Calculated properties

## Sc3NiRu2In3 [P-62m]
r²SCAN results
volume-normalized absorption cross section of a small nanosphere in water (400–700 nm): 15 μm²/μm³
volume-normalized absorption cross section of a small nanosphere in water (700–1350 nm): 6.1 μm²/μm³

## TlMgGd$_{2}$ [Fm$\bar{3}$m]
r²SCAN results
ω$_{p}$: 1.29 eV
rms Fermi velocity ⟨v_F²⟩^(1/2): 3.25 ×10⁵ m/s
product of resistivity and mean free path: 116 ×10⁻¹⁶ Ω m²

## Na$_{2}$HPO$_{3}$·5H$_{2}$O [Pmn2$_{1}$]
r2SCAN+rVV10 and r2SCAN results
stiffness coefficient c$_{11}$: 55.3 GPa
stiffness coefficient c$_{12}$: 26.2 GPa
stiffness coefficient c$_{13}$: 18.8 GPa
stiffness coefficient c$_{22}$: 63.8 GPa
stiffness coefficient c$_{23}$: 27.8 GPa
stiffness coefficient c$_{33}$: 42.0 GPa

## Bi$_{2}$Se$_{3}$ (0001) covered by Cu$_{2}$CdGeTe$_{4}$ (110)
r2SCAN+rVV10 results
work of separation per unit area: 0.27 J/m2
d$_{min}$ (film–substrate): 2.37 Å

## Al$_{4}$GaBP$_{6}$ [P3m1], at the lattice parameters of GaAl$_{4}$BAs$_{6}$
PBEsol results
modulus of rigidity (Hill average): 42.63 GPa
E$_{Hill}$: 100.8 GPa
elastic constant C$_{11}$: 106.8 GPa
elastic constant C$_{12}$: 31.42 GPa
elastic constant C$_{13}$: 15.63 GPa

## Sr6TiO8 [Fm-3m], Ho on Sr's site
r2SCAN with HSE06 band edges results
remark: further charges may be stable
luminescence band width at 300 K for capture of a hole by the defect with charge 0: 0.67 eV

## Sr$_{3}$InB$_{3}$O$_{9}$ [R$\bar{3}$]
r²SCAN results
c$_{V}$(298 K): 0.491 kJ/(kg K)

## trihafnium tetranitride [C2/m]
PBEsol results
calculated energy gap: 0.88 eV
measured: Hf3N4 (cubic (c-Hf3N4), I-43d): band gap 1.8 eV

## Bi$_{2}$CaO$_{6}$ [P$\bar{3}$1m]
perturbation theory (r2SCAN) results
electronic relative permittivity ε$_{el}$ provided to AMSET: 4.3

## Ba2Ta2O7 [Imma]
r²SCAN results
remark: has imaginary modes
most imaginary phonon frequency: -37 cm⁻¹
maximum phonon frequency: 847 cm⁻¹

## AlMoB MAB phase [Cmcm]
PBEsol results
modulus of rigidity: 149 GPa
E: 366 GPa
measured: shear modulus 151.2 GPa (layered orthorhombic AlMoB, ceramic, 300 K, resonant ultrasound spectroscopy), Young's modulus 372.9 GPa (layered orthorhombic AlMoB, ceramic, 300 K, resonant ultrasound spectroscopy)

## SnIn$_{2}$Te [I$\bar{4}$2d], at a temperature of 300 K
r2SCAN+rVV10 results
a-axis κ$_{ph}$ within one 100 nm crystallite: 2.1 W m-1 K-1
lattice thermal conductivity κ$_{L}$ of an individual 100 nm crystallite along the b axis: 2.1 W m-1 K-1
phonon thermal conductivity in the c direction inside one 100 nm grain: 1.8 W m-1 K-1

## MnFeAu4Ga2 [P4/mmm], on the lattice of MnFePt4Ga2
PBEsol results
nearest-neighbor distance averaged over all atoms: 2.676 Å
mean distance d$_{avg}$ of the 12 nearest atoms from the Au site: 2.714 Å

## La2HfO5 [Pnma]
r²SCAN results
formation enthalpy: -3.77 eV atom⁻¹

## phenacite (beryllium orthosilicate)
SCAN results
elastic constant C$_{33}$: 408 GPa
elastic constant C$_{44}$: 93.1 GPa
elastic constant C$_{66}$: 98.2 GPa
measured: C33 391 GPa, C44 91.4 GPa

## (1 1 0)-oriented Al$_{4}$BaSb$_{2}$O$_{12}$ surface [I4/m], terminated by half a layer of Ba over 3 O, from the bulk band edges
r²SCAN results
surface ionization energy: 5.95 eV

## ZnIrRhCa$_{2}$ [Imm2]
r²SCAN results
average QTAIM atomic volume of Ca: 13.9 Å3
average QTAIM atomic volume of Rh: 26.1 Å3
average QTAIM atomic volume of Ir: 29.3 Å3
average QTAIM atomic volume of Zn: 18.4 Å3

## Pb$_{2}$SnHg$_{3}$As$_{3}$Sb$_{3}$ [Cm]
r²SCAN results
ρ$_{calc}$: 7.297 g/cc
nearest-neighbor distance averaged over all atoms: 2.699 Å
unit-cell parameter a: 7.821 Å
cell length b: 13.59 Å
cell parameter along the c axis: 7.845 Å
β (conventional cell): 109.6 degrees

## Ir$_{2}$Ba$_{3}$O$_{9}$ [R$\bar{3}$c], at a temperature of 300 K
r²SCAN results
50% quantile of the κ$_{L}$-weighted phonon frequency distribution for a 100 nm grain size: 53 cm⁻¹
90% quantile of the κ$_{L}$-weighted phonon frequency distribution for a 100 nm grain size: 152 cm⁻¹

## RbCs$_{2}$Sb$_{2}$Br$_{9}$ [P$\bar{3}$m1]
r2SCAN+rVV10 results
K$_{0}$: 16 GPa

## BAs (100) covered by HfGeO$_{4}$ (001)
r2SCAN+rVV10 results
work of separation per unit area: 1.24 J/m2
d$_{min}$ (film–substrate): 1.50 Å
interface dipole potential: -1.43 eV

## K2ZnGeSe4 [#121]
DD-r2SCANH with spin-orbit coupling results
smallest vertical gap relative to the band gap E$_{g}$, both from DD-r2SCANH: 0.36 eV

## Al (001)/SnO$_{2}$ (110)
r2SCAN+rVV10 results
remark: this method failed its lab check
interface separation energy: 1.84 J/m2
W$_{adh}$ (upper limit 2 × metal surface energy): 1.84 J/m2
angle of contact: 58 degrees

## AuYb$_{2}$ [Pnma]
r²SCAN results
modulus of rigidity: 16.1 GPa
E: 43.5 GPa
Poisson's ratio ν: 0.35
ρ$_{calc}$: 11.3 g/cc
bulk modulus: 49.1 GPa
A^U: 0.98

## Pd$_{5}$Y$_{3}$ [P$\bar{6}$2m]
r²SCAN results
volume-normalized absorption cross section of a small nanosphere in water (400–700 nm): 16 μm²/μm³
volume-normalized absorption cross section of a small nanosphere in water (700–1350 nm): 7.2 μm²/μm³

## VB$_{2}$ (10$\bar{1}$1) covered by Tb (10$\bar{1}$1)
r2SCAN+rVV10 results
work of separation per unit area: 3.36 J/m2
d$_{min}$ (film–substrate): 2.53 Å
contact potential difference Φ(Tb) − Φ(VB$_{2}$): -1.50 eV

## ReY$_{3}$O$_{8}$ [P2$_{1}$/c]
r²SCAN results
principal component of the electric field gradient at the rhenium site: 12.2 ×10²¹ V/m²
Re quadrupolar asymmetry parameter η$_{Q}$: 0.76
unsigned quadrupole coupling constant (QCC) of Re: 572 MHz
highest nuclear quadrupole resonance frequency of rhenium: 157 MHz

## Ta4V4FeCo3 [P422]
HSE12 results
remark: doubtful: the cell isn't fully relaxed
density of states N(E) averaged over approximately E$_{F}$ ± 0.4 eV: 0.583 states/eV per atom
mixing energy relative to TaVCo and TaVFe in the P4/nbm structure: 3.721 meV/atom

## Cr3Sn [Pm-3n]
BEEF-vdW results
remark: without LO-TO splitting
highest phonon wavenumber at q = 0 (without LO–TO splitting): 289 cm⁻¹

## molybdenum oxide trifluoride [Cm], at a temperature of 300 K
r2SCAN+U+rVV10 results
a-axis phonon thermal conductivity κ$_{ph}$: 5.9 W m-1 K-1
phonon thermal conductivity along b: 1.4 W m-1 K-1
lattice thermal conductivity along [001]: 6.2 W m-1 K-1

## Zn$_{4}$CdTe$_{5}$ [P3m1]
HSE06 results
ε$_{∞}$: 7.17
RI: 2.68
Δn: 0.044
optical reflectivity at photon energies below E$_{g}$: 0.208
electronic polarizability: 47.1 Å³ per formula unit

## TiTaHfCo$_{6}$Si$_{6}$ [Fmm2], at p = 10 GPa
r²SCAN results
density of states N(E) averaged over approximately E$_{F}$ ± 0.4 eV: 0.444 states/eV per atom